Calculations on IrSeBr (P6_3mc, hexagonal) with r2SCAN yield a heat of formation of -0.36 eV per atom.
Calculations on fluorite-type PtIn2 with SevenNet-0 (machine-learned potential) yield a lowest zone-center optical phonon frequency (negative if imaginary) of 108.3 cm⁻¹.
With r2SCAN+U fit to orders, we obtain for LiFe2F7 (C2/c, monoclinic) (transition: Néel) a Curie–Weiss temperature Θ_CW from exchange parameters fitted to magnetic orderings of -517 K, a spin-wave bandwidth (total-energy mapping method) of 50 meV and a magnon speed from a fit to the energies of magnetic configurations of 18.0 km s⁻¹.
Calculations on LiClO3 (C2/m) with r2SCAN+rVV10 yield a heat of formation of -0.78 eV per atom. Experimentally, LiClO3 (phase not stated) has a formation enthalpy of -87.36 kcal/mol.
Calculations on Co2Ni5Si (I4/mmm, tetragonal) with r2SCAN (remark: the magnetic order is undecided) yield a largest atomic magnetic moment of 2.01 Bohr magnetons, a saturation magnetization of 0.80 T, an absolute value of the spin polarization at E_F of 44 % and an energy change from FM to the most stable non-FM ordering of 2 meV per magnetic atom.
Calculations on Pt7Cu (Fm-3m, cubic) with r2SCAN yield a ρ_calc of 19.96 g cm⁻³, an E_coh per atom of 5.54 eV per atom and a N(E_F) of 1.16 per eV per atom. Measurements on it find a density of 19.958 g/cm³ (kitagohaite, Ca7Ge type, calculated from X-ray cell).
Calculations on LiCu3HfSe4 (P-43m) with PBE yield a heat of formation of -0.72 eV per atom.
Calculations on PbBr2 (lead dibromide) (C2/m, monoclinic) with r2SCAN+rVV10 yield an average volume per atom of 32.0 Å³ per atom. When PbBr2 (Pnma) is measured, the volume is 30.34 Å³/atom (diffraction).
Calculations on rock-salt SrSe (Fm-3m) with r2SCAN yield a K_0 of 45 GPa. When SrSe (Fm-3m) is measured, the bulk modulus is 45.2 GPa (powder).
Calculations on LiAlO2 (lithium metaaluminate) (P6_3mc, hexagonal) with r2SCAN, from the elastic constants yield a compressional wave speed in the polycrystal of 8.35 km s⁻¹, a v_t (polycrystal) of 4.31 km s⁻¹ and a Debye characteristic temperature from elastic data of 592 K. In experiments on LiAlO2 (phase not stated), the Debye temperature is 676 K (calorimetric, low-temperature heat capacity).
With r2SCAN, we obtain for Na3H(OH)2 (C2/m, monoclinic) a heat of formation of -1.13 eV per atom.
Calculations on a sheet of MoSeTe (P63mc) (3 layers) with LDA yield an energy of cleavage of 0.30 J/m².